formula; space group; case; theory; remark; atomic volume [A^3/atom]; experimental value
orthorhombic CaCu2SiSe4; Pmn2_1; -; HSE06 hybrid DFT; -; 23.8; -
orthorhombic V6Cu3Ag; Amm2; -; GGA-PBEsol; doubtful: it relaxed to a cell whose proportions differ from the given one's by over 8%; 12.9; -
triclinic Na5H7Se4O18; P-1; -; r2SCAN meta-GGA; -; 11.8; volume 11.94 Å³/atom (diffraction)
tetragonal RuNi2Cu2Al5; P4mm; -; GGA-PBEsol; -; 12.5; -
rhombohedral Hf2InN; R3m; -; HSEsol; -; 16.4; -
Li2GeTe3; Cm; Imm2 order; GGA-PBEsol; -; 29.6; -
trigonal SrLaAg2Bi2; P-3m1; -; r²SCAN+SOC; -; 29.4; -
tetragonal Ag3F4; I4/mmm; -; r2SCAN meta-GGA; -; 14.8; -
orthorhombic Y6Pd2Al; Immm; -; r2SCAN meta-GGA; -; 26.5; -
monoclinic AcIrH4; C2/c; -; r2SCAN meta-GGA; -; 12.1; -
D019 trititanium aluminide; -; -; PET-OMAD-S (machine-learned potential); -; 16.1; volume 16.72 Å³/atom (300 K, diffraction)
trigonal V2SiMoC4; P3m1; biaxial ε_∥ = -1.5%, (0001) plane; HSE06 hybrid DFT; -; 11.1; -
orthorhombic CoCuZnAl; Cmm2; -; GGA-PBEsol; doubtful: it relaxed to a cell whose proportions differ from the given one's by over 8%; 11.9; -
tetragonal SrO2 (strontium dioxide); I4/mmm; -; r²SCAN+U+rVV10; -; 13.7; volume 13.76 Å³/atom (diffraction)
triclinic Pb4La2O7; P-1; -; r²SCAN+rVV10; -; 19.4; volume 19.57 Å³/atom (293 K, diffraction)
tetragonal BaYMg2; P4/mmm; -; r2SCAN meta-GGA; -; 33.9; -
orthorhombic TiGeSi; Fdd2; -; r2SCAN meta-GGA; -; 14.9; -
D03-ordered triiron aluminide; -; biaxial ε_∥ = +2%, (001) plane; HSE12s; -; 13.1; -
KNbTe2; P63/mmc; -; r²SCANh; -; 28.1; -
rhombohedral Ca3AgCdAs2Te2; R3m; -; r2SCAN meta-GGA; -; 27.2; -
hexagonal SrCu6Si4; P-6m2; -; r2SCAN meta-GGA; -; 14.3; -
Hf3Co2Pt2Si5; Pmm2; -; r2SCAN meta-GGA; -; 16.5; -
orthorhombic Sr2YCu2AlO7; Ima2; -; r2SCAN meta-GGA; -; 12.7; -
rhombohedral SrRhZn2; R-3m; -; r2SCAN meta-GGA; -; 21.7; -
monoclinic potassium lutetium double tungstate; -; -; RPBE; -; 14.0; volume 12.85 Å³/atom (293 K, diffraction)
monoclinic Rb2Ti3O7; P2_1/m; -; r2SCAN meta-GGA; -; 14.0; -
tetragonal Y2OsPt3Si4; P-4m2; -; HSE06 hybrid DFT; -; 16.8; -
hexagonal CaMgAl; P-62m; -; r2SCAN meta-GGA; -; 25.7; -
triclinic CoTcO4Cl; P-1; -; r²SCAN+U+rVV10; -; 15.3; -
monoclinic ordered Cs0.4Li0.6I; C2/m; -; r²SCAN+rVV10; -; 37.9; -
rhombohedral PbSnO3 (lead metastannate); R-3; -; MACE-MPA-0 (machine-learned potential); doubtful: it relaxed to a cell whose proportions differ from the given one's by over 8%; 19.4; PbSnO3 (Fd-3m): volume 15.39 Å³/atom (diffraction)
LaPtGa5; P4/mmm; -; PET-OMat-S (machine-learned potential); -; 20.3; -